| Crystal | Symmetry | Case | Functional | Result | observed |
|---|---|---|---|---|---|
| Rb₂PtSi₂ | P3̄m1 | - | SevenNet-l3i5+D3(BJ) (machine-learned potential) | lowest optical phonon frequency at Γ (imaginary shown as negative) -120.4 cm^-1 | - |
| CdSiN2 | P3m1 | - | GGA-PBE | lowest optical phonon frequency at Γ (imaginary shown as negative) 118.9 cm^-1 | - |
| Al₃P₂Sb | Imm2 | - | GGA-PBEsol | lowest optical phonon frequency at Γ (imaginary shown as negative) 80.94 cm^-1; orientation-averaged phonon thermal conductivity at 300 K 27.79 W/(m·K); average lattice thermal conductivity of the isotopically pure crystal at 300 K 28.08 W/(m·K) | - |
| Mo3Ag | Pm-3n | - | GGA-PBEsol | lowest optical phonon frequency at Γ (imaginary shown as negative) 104.5 cm^-1; electron-phonon coupling constant λ 0.606; conduction-electron mean free path at 300 K 3.291 nm | - |
| ruthenium aluminide (RuAl) | P6̄m2 | using the RuCu cell parameters | GGA-PBEsol | lowest optical phonon frequency at Γ (imaginary shown as negative) 185.4 cm^-1; basal-plane ρe-ph at 300 K 14.30 μΩ cm; phonon-limited resistivity along the c axis at 300 K 4.664 μΩ cm; electron-phonon coupling constant λ 0.479; conduction-electron mean free path at 300 K 6.691 nm | unstrained RuAl (Pm-3m): resistivity 14.3 μΩ cm (polycrystal, 300 K, van der Pauw) |
| half-Heusler ScPdSb | - | P = 3 GPa | GGA-PBEsol | lowest optical phonon frequency at Γ (imaginary shown as negative) 181.9 cm^-1; orientation-averaged phonon thermal conductivity at 300 K 16.50 W/(m·K); average lattice thermal conductivity of the isotopically pure crystal at 300 K 16.94 W/(m·K) | - |
| ordered InSe₀.₅S₀.₅ | R3m | - | LDA | lowest optical phonon frequency at Γ (imaginary shown as negative) 42.93 cm^-1 | - |
| InGaAl₂O₆ | R3 | - | GGA-PBE | lowest optical phonon frequency at Γ (imaginary shown as negative) 157.6 cm^-1; orientationally averaged electronic relative permittivity εr,∞ 3.988; polarization-averaged long-wavelength refractive index 1.997; signed birefringence (nε − nω) -0.045 | - |
| AlWRuC | P6̄m2 | - | PET-MAD-S 1.6 (machine-learned potential) | lowest optical phonon frequency at Γ (imaginary shown as negative) 42.38 cm^-1 | - |
| ordered Ge₀.₅Si₀.₅O₂ | Cmmm | +2% strain along [001], no Poisson relaxation | GGA-PBEsol | lowest optical phonon frequency at Γ (imaginary shown as negative) 186.7 cm^-1 | - |
| calcium acetylide (CaC₂) | I4/mmm | +2.4% equibiaxial strain in (100) | GGA-PBEsol | lowest optical phonon frequency at Γ (imaginary shown as negative) 227.0 cm^-1 | - |
| ordered Hf₀.₂₅Zr₀.₇₅N | P4/mmm | - | r²SCAN | lowest optical phonon frequency at Γ (imaginary shown as negative) 122.6 cm^-1 | - |
| PtCu3 | Pm-3m | +1.2% uniaxial strain along [001] | GGA-PBEsol | lowest optical phonon frequency at Γ (imaginary shown as negative) 139.6 cm^-1 | - |
| lithium hexafluorophosphate (LiPF₆) | R3̄ | - | GGA-PBEsol | lowest optical phonon frequency at Γ (imaginary shown as negative) 82.08 cm^-1 | - |
| Ca2N | R-3m | -0.75% biaxial strain in the (0001) plane | revPBE | lowest optical phonon frequency at Γ (imaginary shown as negative) 168.6 cm^-1 | - |
| MnFe | P4/mmm | -1.5% equibiaxial strain in (100) | PET-OMat-S (machine-learned potential) | lowest optical phonon frequency at Γ (imaginary shown as negative) 194.7 cm^-1 | - |
| tungsten disulphide (WS₂) | P6₃/mmc | -1% equibiaxial strain in (0001) | GFN1-xTB (tight binding) | lowest optical phonon frequency at Γ (imaginary shown as negative) 23.28 cm^-1 | - |
| ScGaAlN₃ | P3m1 | - | MACE-MPA-0 (machine-learned potential) | lowest optical phonon frequency at Γ (imaginary shown as negative) 111.9 cm^-1 | - |
| antifluorite magnesium stannide | - | +1.5% equibiaxial strain in (001) | optB88-vdW | lowest optical phonon frequency at Γ (imaginary shown as negative) 183.5 cm^-1 | - |
| HfNbSi₂ | R3̄m | - | GGA-PBE | lowest optical phonon frequency at Γ (imaginary shown as negative) 133.8 cm^-1 | - |
| α-NiS | P63/mmc | - | GGA-PBEsol | lowest optical phonon frequency at Γ (imaginary shown as negative) 93.78 cm^-1; basal-plane ρe-ph at 300 K 52.29 μΩ cm; phonon-limited resistivity along the c axis at 300 K 28.34 μΩ cm; electron-phonon coupling constant λ 0.769; conduction-electron mean free path at 300 K 3.081 nm | - |
| Mg2Si | Fm-3m | +0.5% biaxial strain in the (110) plane | GGA-PBEsol | lowest optical phonon frequency at Γ (imaginary shown as negative) 253.5 cm^-1 | - |
| rocksalt tantalum monocarbide | Fm3̄m | (001) in-plane biaxial strain of +1.6%, no out-of-plane cell relaxation | r²SCAN | lowest optical phonon frequency at Γ (imaginary shown as negative) 486.4 cm^-1; basal-plane ρe-ph at 300 K 29.22 μΩ cm; phonon-limited resistivity along the c axis at 300 K 21.42 μΩ cm; electron-phonon coupling constant λ 1.207; conduction-electron mean free path at 300 K 2.838 nm | unstrained TaC (cubic (A1), Fm-3m): resistivity 25 μΩ cm; unstrained TaC (fcc, Fm-3m): resistivity 30 μΩ cm (pyrolytic deposit); unstrained TaC (rock salt, Fm-3m): electron–phonon coupling constant 0.65 (powder, by McMillan's formula, specific heat and Tc with McMillan formula) |
| InSbSeTe2 | - | sheet | GGA-PBEsol | lowest optical phonon frequency at Γ (imaginary shown as negative) 25.75 cm^-1 | - |
| LiPN₂ | I4̄2d | P = 15 GPa | GGA-PBEsol | lowest optical phonon frequency at Γ (imaginary shown as negative) 366.3 cm^-1; orientation-averaged phonon thermal conductivity at 300 K 70.96 W/(m·K); in-plane (⊥ c) lattice thermal conductivity at 300 K 66.15 W/(m·K); lattice thermal conductivity κL along c at 300 K 80.56 W/(m·K); average lattice thermal conductivity of the isotopically pure crystal at 300 K 74.14 W/(m·K) | - |
| D022 tantalum trialuminide | - | -2.4% equibiaxial strain in (110) | PET-OMAD-S (machine-learned potential) | lowest optical phonon frequency at Γ (imaginary shown as negative) 178.2 cm^-1 | - |
| β-tridymite silicon dioxide | - | +1.6% strain along [0001], no Poisson relaxation | non-SCC DFTB (tight binding) | lowest optical phonon frequency at Γ (imaginary shown as negative) -82.32 cm^-1 | - |
| rock-salt TiC | Fm-3m | +3.38% shear strain between [110] and [001] | r²SCAN | lowest optical phonon frequency at Γ (imaginary shown as negative) 490.6 cm^-1; electron-phonon coupling constant λ 0.221; conduction-electron mean free path at 300 K 21.57 nm | - |
| ordered In₀.₅Ga₀.₅N | P4̄m2 | - | PET-OMAD-S (machine-learned potential) | lowest optical phonon frequency at Γ (imaginary shown as negative) 140.2 cm^-1 | - |
| Hf₂ZrTiN₄ | P4mm | - | SevenNet-l3i5 (machine-learned potential) | lowest optical phonon frequency at Γ (imaginary shown as negative) 97.68 cm^-1 | - |
| HfTaCN | P4/mmm | - | MACE-MPA-0 (machine-learned potential) | lowest optical phonon frequency at Γ (imaginary shown as negative) 111.0 cm^-1 | - |
| WRuGe₂ | Fm3̄m | - | r²SCAN | lowest optical phonon frequency at Γ (imaginary shown as negative) 37.91 cm^-1 | - |